Calculated properties

HfTi2Ga (Pmmm) by r²SCAN → heat of formation -0.23 eV atom⁻¹
LuSc3O6 (R-3m) by r²SCAN → heat of formation -3.64 eV atom⁻¹
Ba2CuUS5 (Cmc21) by r²SCAN+rVV10 → heat of formation -1.82 eV atom⁻¹
PbAu2GeO4 (I222) by DFT-LDA (remark: doubtful: it includes the strain energy of another functional's geometry) → heat of formation -0.86 eV atom⁻¹
ZrTa3 (Cmmm) by r²SCAN → heat of formation 0.10 eV atom⁻¹
BaScGeF (P4/nmm) by HSE → heat of formation -1.98 eV atom⁻¹
Li3Cu2Br6 (R-3m) by r²SCAN+rVV10 → heat of formation -1.09 eV atom⁻¹
Ag5SbS4 (C2/m) by GGA-PBEsol (remark: doubtful: it includes the strain energy of another functional's geometry) → heat of formation -0.09 eV atom⁻¹
Y2ZrS5 (Pnma) by r²SCAN → heat of formation -2.18 eV atom⁻¹
SbF3 (Ama2) by GGA-PBE → heat of formation -2.32 eV atom⁻¹ [observed: formation enthalpy = -915.5 kJ/mol (orthorhombic, 298 K)]
K2CrO4 (Pnma) by r²SCAN → heat of formation -2.15 eV atom⁻¹ [observed: formation enthalpy = -1403.7 kJ/mol (298 K)]
Ba3CeNp2O9 (P-3m1) by r²SCAN → heat of formation -3.39 eV atom⁻¹
YCd2BiO6 (R3) by r²SCAN → heat of formation -1.83 eV atom⁻¹
CuRuAl2 (P4/mmm), m/n superlattice, m = 1, n = 1 by RPA@r²SCAN → heat of formation -0.52 eV atom⁻¹
RbHgScF6 (P312) by GGA-PBEsol → heat of formation -2.86 eV atom⁻¹
Y4Rh9Ge5 (R-3m) by r²SCAN → heat of formation -0.91 eV atom⁻¹
Ta2Fe6B (I4/mmm) by r²SCAN → heat of formation 0.08 eV atom⁻¹
Sc6NiZn5 (Cmmm) by HSE (remark: doubtful: it includes the strain energy of another functional's geometry) → heat of formation -0.41 eV atom⁻¹
Ni6GaAs (P4/mmm) by r²SCAN → heat of formation -0.22 eV atom⁻¹
ordered LuTa0.5Nb0.5Se4 (P2) by r²SCAN → heat of formation -1.23 eV atom⁻¹
Zr2Al3 (P4/m) by r²SCAN-L → heat of formation -0.51 eV atom⁻¹ [observed: Zr2Al3 (orthorhombic Zr2Al3 type (oF40), Fdd2): formation enthalpy = -298 kJ/mol, or -0.6177 eV/atom (298 K, solution calorimetry in liquid Al)]
NbRhGe (F-43m) by WC → heat of formation -0.59 eV atom⁻¹
Pt2ZrGa (P6_3/mmc) by r²SCAN → heat of formation -1.09 eV atom⁻¹
LiLuS2 (I41/amd) by GGA-PBEsol → heat of formation -1.88 eV atom⁻¹
Mo5Ru3 (P4/mmm) by HSE (remark: doubtful: it includes the strain energy of another functional's geometry) → heat of formation 0.25 eV atom⁻¹
ordered Ga0.5Al0.5N (Pmm2) by r²SCAN → heat of formation -1.13 eV atom⁻¹
Y2CoPdC (P4/mmm) by r²SCAN → heat of formation -0.57 eV atom⁻¹
Y3Pt4Ga4 (Immm) by r²SCAN → heat of formation -1.12 eV atom⁻¹
ordered In1.5Al0.5F3 (Immm) by r²SCAN → heat of formation -2.59 eV atom⁻¹
RaFe2F7 (P-1) by r²SCAN+U → heat of formation -3.09 eV atom⁻¹
PbFe3(CO3)4 (C2) by r²SCAN+U → heat of formation -1.58 eV atom⁻¹
ZnGaAl2 (P4/mmm) by r²SCAN → heat of formation 0.08 eV atom⁻¹